Crystal  Space group  Method  Result  experimental value
tetragonal ZrPt5Ga  P4/mmm  DFT (r2SCAN)  energy of formation -0.91 eV/atom  -
orthorhombic Ti2Rh3Ge  Cmmm  DFT (r2SCAN)  field gradient Vzz (Ti) -2.64 ×10²¹ V/m²; field gradient's asymmetry (Ti) 0.27; quadrupole coupling size (Ti) 15.8 MHz; highest NQR line (Ti) 3.36 MHz; field gradient Vzz (Ge) 3.78 ×10²¹ V/m²; field gradient's asymmetry (Ge) 0.39  -
tetragonal Mg2La2Sb2O  I4/mmm  hybrid DFT (HSE06)  energy of formation -1.50 eV/atom  -
Sc2HfPd  P4/mmm  DFT (r2SCAN)  sizes of spin moments (with spin-orbit coupling, Hf) 0.34 μB  -
PtCu3Ag2  P-3m1  DFT-PBEsol  lowest optical phonon at the zone centre (negative if imaginary) 44.15 cm⁻¹  -
rhombohedral Ba2Cu2Al  R-3m  r2SCAN+rVV10  magnetisation 0.026 T; spin polarisation at Fermi level -4 %  -
trigonal BaMnWO6  P312  r2SCAN+U  nearest neighbours (Mn–O) 1.90 Å; nearest neighbours (W–O) 1.92 Å; nearest neighbours (Ba–O) 2.69 Å  -
chalcopyrite copper gallium telluride  -  r2SCAN+rVV10  hole mass (in the ab plane) 0.43 m_e; hole mass (along c) 0.42 m_e  CuGaTe2 (I-42d): hole mass 0.65 m_e (powder, doped, 300 K, density-of-states mass from measured Seebeck and Hall data)